compound & symmetry & case & method & volume [Å³ per atom] & experimental value \\
\hline
Fe$_2$CoGe & No. 123 & +0.5% biaxial strain in the (100) plane & PET-OMat-S (machine-learned potential) & 12 & - \\
Al$_2$Ga$_3$P$_4$Sb & No. 160 & - & PBEsol0+SOC & 22 & - \\
Ta$_3$WB$_4$ & No. 38 & - & DFT-r2SCAN & 11 & - \\
VCrPt$_4$ & No. 47 & +3% uniaxial strain along [010] & SevenNet-l3i5 (machine-learned potential) & 15 & - \\
YAgSi & P63/mmc & - & PET-MAD-S 1.6 (machine-learned potential) & 21 & - \\
Y$_5$ZrN$_4$F$_4$ & No. 10 & - & r²SCAN+D4 & 14 & - \\
ReNbB2 & Amm2 & - & PET-OMat-S (machine-learned potential) & 11 & - \\
paraelectric SbSI & Pnma & - & DFT (LDA) & 28 & volume 29.49 Å³/atom (diffraction) \\
Hf$_2$NiAl$_3$ & No. 166 & - & SCAN & 16 & - \\
Rb$_2$KIrBr$_6$ & No. 225 & - & rev-vdW-DF2 & 34 & - \\
La$_2$MgPt$_3$Si$_4$ & No. 115 & - & DFT-r2SCAN & 19 & - \\
half-Heusler TiPtGe & No. 216 & +1.6% biaxial strain in the (001) plane & DFT-PBEsol & 17 & - \\
V4Si2CN & P-3m1 & - & DFT-r2SCAN & 11 & - \\
Cu2HgSnS4 & I-42m & -2% biaxial strain in the (001) plane & DFT-PBEsol & 21 & - \\
PtPd$_2$Al & No. 69 & - & DFT-PBEsol & 14 & - \\
Cd$_3$Zn$_2$S$_4$Te & No. 44 & - & DFT-HSE06 & 25 & - \\
fcc molybdenum & - & - & PET-MAD-S 1.6 (machine-learned potential) & 16 & Mo (Im-3m): volume 15.58 Å³/atom (diffraction) \\
ScZr$_2$Au$_3$Al$_3$ & No. 38 & -1% biaxial strain in the (001) plane & DFT-r2SCAN & 18 & - \\
Cs3Sr2PuO6 & C2/m & - & DFT-r2SCAN & 20 & - \\
Rh$_2$WO$_6$ & No. 136 & - & r²SCAN+U & 11 & - \\
Sr$_2$CdAs$_2$ & No. 36 & - & DFT-HSE06 & 29 & volume 28.52 Å³/atom (150 K, diffraction) \\
Rb$_2$LiPaTe$_4$ & No. 10 & - & r²SCAN+rVV10 & 36 & - \\
TlMn$_2$Se$_4$ & No. 10 & - & DFT-r2SCAN & 26 & - \\
RbCuC$_2$ & No. 131 & - & rSCAN & 25 & volume 25.13 Å³/atom (diffraction) \\
Ru$_2$VO$_4$F$_2$ & No. 65 & - & r²SCAN+U & 11 & - \\
YMnCuSi$_2$ & No. 119 & - & DFT-r2SCAN & 16 & - \\
magnesium sulfide & No. 216 & - & PET-OMat-S (machine-learned potential) & 23 & MgS (Fm-3m): volume 17.61 Å³/atom (diffraction) \\
Ti$_4$Ag$_3$ & No. 139 & - & DFT-r2SCAN & 17 & - \\
TaFeCoSi & No. 216 & - & DFT-r2SCAN & 12 & - \\
V$_{12}$CuAl$_3$ & No. 47 & - & DFT-r2SCAN & 14 & - \\
phosphorus trifluoride & No. 40 & - & rev-vdW-DF2 & 17 & - \\
LaAuS$_2$ & No. 57 & - & DFT-r2SCAN & 23 & - \\